Computed values

crystal & space group & system & theory & remark & result & lab value \\
\hline
orthorhombic TeCl$_{2}$ & Pnn2, #34 & - & HSE & - & calculated bandgap energy 1.4 eV & - \\
alpha-Li$_{2}$O & - & -2% biaxial strain in the (001) plane & DFT-LDA & doubtful & reciprocal of the direction-averaged inverse hole effective mass 1.307 mₑ & - \\
NaVF6 & R-3 & - & r²SCAN & - & volume 14 Å³/atom & - \\
Mg2Ti2C & P-3m1 & - & GGA-PBEsol & - & ρ$_{el}$-ph (T = 300 K, lowest-resistivity direction) 12.96 uOhm cm; maximum-to-minimum directional resistivity ratio 3.25; phonon contribution to the electrical resistivity at 77 K (Ziman formula) 1.60 uOhm cm; temperature coefficient of the phonon-limited resistivity at 300 K 0.41 % per K; τ$_{Drude}$(300 K) 22.0 fs; ħω_p (PBEsol) 3.63 eV & - \\
gamma-TiAl & P4/mmm, #123 & -2.4% uniaxial strain along [110] & GGA-PBEsol & - & electronic DOS in a window of about ±0.2 eV centered on the Fermi energy 0.911 states/eV per atom; Fermi velocity averaged over the Fermi surface 3.723 10⁵ m/s; direction-averaged ω$_{p}$ 5.082 eV; mean ρ$_{0}$ × λ over crystal directions 8.260 10⁻¹⁶ Ω m²; elastic strain energy 2.662 meV/atom; uniaxial stress σ (positive in tension) -2.175 GPa & - \\
triclinic HgH$_{2}$PO$_{4}$ & P$\bar{1}$, #2 & - & HSE06+D3 & - & calculated E$_{g}$ (direct) 4.58 eV; crystal density 4.84 g/cm³; energy relative to competing phases 12 meV/atom & HgH2PO4 (P21/c): density = 4.7 g/cm³ (single crystal) \\
hexagonal EuAgSb & P6$_{3}$/mmc, #194 & - & r²SCAN & - & crystal density 7.79 g/cm³; energy relative to competing phases -68 meV/atom; atomization energy per atom 3.39 eV/atom; density of states at the Fermi level 0.12 per eV per atom & - \\
rhombohedral AgNO$_{3}$ & R$\bar{3}$c, #167 & - & GGA-PBEsol & - & lowest Γ-point phonon frequency excluding acoustic modes (imaginary reported as negative) 17.85 cm⁻¹ & - \\
GaBPSb & P3m1 & - & PET-MAD-S 1.6 (machine-learned potential) & - & lowest Γ-point phonon frequency excluding acoustic modes (imaginary reported as negative) 84.58 cm⁻¹ & - \\
hexagonal Ta$_{2}$NbN$_{3}$ & P$\bar{6}$2m, #189 & - & r²SCAN & - & ΔH$_{f}$ -1.4 eV/atom & - \\
hcp Cd & - & - & DFT-LDA & - & lowest Γ-point phonon frequency excluding acoustic modes (imaginary reported as negative) 44.06 cm⁻¹ & - \\
hexagonal Zn$_{2}$Al$_{2}$O$_{5}$ & P6$_{3}$/mmc, #194 & - & revPBE & - & reciprocal of the direction-averaged inverse hole effective mass 1.173 mₑ & - \\
diamond cubic Sn & - & +2.4% biaxial strain in the (111) plane, other dimensions held & r²SCAN+rVV10 & - & calculated bandgap energy 0.0 eV & unstrained Sn (Fd-3m): band gap = 0 eV (at an unstated temperature) \\
orthorhombic KBa$_{2}$Si$_{2}$Cl & Cmmm, #65 & - & GGA-PBEsol & - & net magnetic moment μ 0.0 Bohr magnetons per atom & - \\
scheelite CaWO$_{4}$ & - & - & r²SCAN & without LO-TO splitting & top zone-centre optical mode 925 cm⁻¹ & highest zone-centre phonon = 911 cm⁻¹ (room-temperature Raman scattering) \\
marcasite-type RuAs2 & Pnnm & -2.25% biaxial strain in the (100) plane & PET-OMat-S (machine-learned potential) & - & orientation-averaged phonon thermal conductivity at 300 K 32.38 W/(m K); average lattice thermal conductivity of the isotopically pure crystal at 300 K 34.34 W/(m K) & unstrained RuAs2 (Pnnm): thermal conductivity = 16 W/(m K) (polycrystal, 295 K, laser flash) \\
triclinic WSCl$_{4}$ & P$\bar{1}$, #2 & - & r²SCAN+rVV10 & - & potential well depth ΔE of the polar state 0.0 meV/atom; energy barrier for polarization reversal 0.0 meV/atom & - \\
rhombohedral TlMg$_{4}$AsSe$_{4}$ & R3m, #160 & - & r²SCAN+rVV10 & - & net magnetic moment μ 0.0 Bohr magnetons per atom & - \\
tetragonal In$_{3}$P$_{2}$As & I$\bar{4}$m2, #119 & - & GGA-PBEsol & doubtful: the gap is so narrow that the bands may be inverted & m$_{e}$* 0.02 mₑ & - \\
FeTi2S4 & Fd-3m & - & r²SCAN & - & net magnetic moment μ 0.3 Bohr magnetons per atom & - \\
Rb2Ca2SbAs & P4mm & - & r²SCAN+rVV10 & - & ΔH$_{f}$ -1.0 eV/atom & - \\
cubic AlH$_{3}$ & Pm$\bar{3}$m, #221 & - & r²SCAN & - & total (electronic + ionic) dielectric constant 10 & - \\
breithauptite (NiSb) & P63/mmc & at 5 GPa & DFT-LDA & doubtful & Fermi velocity averaged over the Fermi surface 6.335 10⁵ m/s & - \\
K2ScTcO6 & Fm-3m & - & r²SCAN & - & crystal density 4.16 g/cm³; energy relative to competing phases 80 meV/atom; atomization energy per atom 5.16 eV/atom & - \\